DFT results

| compound | space group | system | measured | method | remark | result |
|---|---|---|---|---|---|---|
| barium strontium tin oxide Ba₄SrSn₅O₁₅ | R3̄m | vacant O site (Va(O)), at (0.5, 0, 0) on a 9e lattice site | - | r2SCAN with HSE06 band edges | further charges may be stable; The perfect crystal gains by a distortion that a defect or a carrier set off in another calculation, so it is probably unstable at 0 K, and these numbers are for the undistorted form | number of singly occupied orbitals in the +2 charge state 0.00; number of singly occupied orbitals in the +1 charge state 1; number of singly occupied orbitals in the 0 charge state 0.00 |
| Sc₆Zr₃S₂O | C2/m | - | - | MACE-MPA-0 (machine-learned potential) | - | bulk modulus B 85 GPa |
| Sr₃PtZn₃ intermetallic | Imm2 | - | - | r2SCAN | - | modulus of elasticity in shear 16 GPa; Young's modulus of elasticity 42 GPa |
| Ba₂GeSb₄S₁₀ | P4₂/mbc | (101)-oriented surface, terminated by a half layer of Ba, with a half layer of S, a half layer of Ba and SbS beneath | - | r2SCAN+rVV10 | - | surface energy 0.44 J/m² |
| half-Heusler VRuSb | - | p-type carriers | - | HSE06 + SOC | - | Seebeck coefficient α for a doping density of 1e+18/cm³ at 300 K 623 uV/K; Seebeck coefficient α for a doping density of 1e+19/cm³ at 300 K 426 uV/K; Seebeck coefficient α for a doping density of 1e+20/cm³ at 300 K 237 uV/K; Seebeck coefficient α for a doping density of 1e+21/cm³ at 300 K 80 uV/K |
| AlB2-type MgB₂ | P6/mmm | - | formation enthalpy = -55.66 kJ/mol (calorimetry) | SCAN | - | ΔHf -0.17 eV atom⁻¹ |
| In₃AsP₂ | Cc | vacant P site (Va(P)), 4a site (0.38, 0.42, 0.13), most favorable growth conditions for the defect | - | r2SCAN+rVV10 with HSE06 band edges | further charges may be stable | formation energy for EF in the middle of the band gap 1.85 eV |
| antifluorite Mg₂Ge | Fm3̄m | - | Debye temperature = 488 K | r2SCAN | - | highest lattice vibrational frequency 344 cm-1; highest zone-center longitudinal optical phonon frequency 270 cm-1; average phonon frequency 196 cm-1; ΘD from the first moment of the phonon DOS 376 K; largest gap in the vibrational density of states (VDOS) 0 cm-1; E_ZPE 36.5 meV per atom |
| chromium cobalt phosphide CrCoP₂ | P2₁/m | - | - | r2SCAN | - | orbital-resolved DOS at EF for Cr 3d (eV⁻¹ per Cr atom) 0.67; orbital-resolved DOS at EF for Co 3d (eV⁻¹ per Co atom) 0.80; orbital-resolved DOS at EF for P 3p (eV⁻¹ per P atom) 0.26 |
| lanthanum nickel selenide La₂NiSe₄ | Fmmm | - | - | PBEsol | - | atomic volume 23.3 A^3/atom |
| Ta₂CrMn₃ intermetallic | R3̄m | - | - | SevenNet-0 (machine-learned potential) | - | bulk modulus B 195 GPa |
| Sc₂ZrAu₂ intermetallic | P4/mbm | - | - | r2SCAN | - | orbital-resolved DOS at EF for Sc 3d (eV⁻¹ per Sc atom) 0.77; orbital-resolved DOS at EF for Zr 4d (eV⁻¹ per Zr atom) 1.47; orbital-resolved DOS at EF for Au 5d (eV⁻¹ per Au atom) 0.067 |
| fergusonite GdTaO₄ | C2/c | O 1s | - | HSE06 | - | binding energy with respect to the top of the valence band 526.44 eV |
| rubidium manganese rhodium chloride RbMnRhCl₆ | P312 | - | - | r2SCAN+U+rVV10 | - | Rh–Cl nearest-neighbor distance 2.35 Å; Mn–Cl nearest-neighbor distance 2.53 Å; Rb–Cl nearest-neighbor distance 3.23 Å |
| InGa7Se7S | P3m1 | - | - | HSE06@PBE | - | calculated direct band gap 1.613 eV |
| ordered Mo₃Ge₀.₇₅Si₀.₂₅ | Pmmm | - | - | r2SCAN | - | number of electrons in occupied 4d states per Mo atom 5.3; DOS-weighted average of E − EF over occupied Mo 4d states -3.11 eV; number of electrons in occupied 4s states per Ge atom 1.2; DOS-weighted average of E − EF over occupied Ge 4s states -10.41 eV; number of electrons in occupied 4p states per Ge atom 2.9; DOS-weighted average of E − EF over occupied Ge 4p states -4.52 eV |
| CdGeAs0.5P1.5 | I-42d | random alloy | - | HSE06 | - | calculated energy gap 1.41 eV |
| LaAg₂PuO₂Te₂ | P4mm | - | - | r2SCAN | - | magnetization M 0.00 μ_B/atom |
| hafnium titanium nitride HfTiN | P3m1 | (011̄3)-oriented surface | - | r2SCAN | - | surface energy 2.21 J/m² |
| rhombohedral Bi₂Te₃ | - | - | - | r2SCAN+rVV10 | - | vibrational Helmholtz energy A_vib at 50 K 13 meV per atom; vibrational Helmholtz energy A_vib at 100 K 4 meV per atom; vibrational Helmholtz energy A_vib at 200 K -31 meV per atom; vibrational Helmholtz energy A_vib at 298 K -77 meV per atom; vibrational Helmholtz energy A_vib at 600 K -265 meV per atom; vibrational Helmholtz energy A_vib at 1000 K -574 meV per atom |
| Ti2Sn | P63/mmc | - | - | PBEsol+DMFT at 600 K with a fixed double counting | - | magnetic-ion character at the poorer band edge in DMFT, set to 0 if gapless or if a wide band determines the gap 0.00 % |
| Ge₇Si₂₅ | P1 | - | - | r2SCAN | signs depend on the cell's orientation | piezoelectric charge constant (d11) 0.0 pC/N; piezoelectric charge constant (d12) 0.0 pC/N; piezoelectric charge constant (d13) 0.0 pC/N; piezoelectric charge constant (d14) 0.0 pC/N; piezoelectric charge constant (d15) 0.0 pC/N; piezoelectric charge constant (d16) 0.0 pC/N |
| TaVAl2 | I4/mmm | - | - | r2SCAN | - | atomic volume 15.3 A^3/atom |
| Ti3RhIr2Ga3 | P-62m | - | - | r2SCAN | - | average Bader charge of Ti 1.49 e; average Bader charge of Rh -1.18 e; average Bader charge of Ir -1.78 e; average Bader charge of Ga 0.10 e |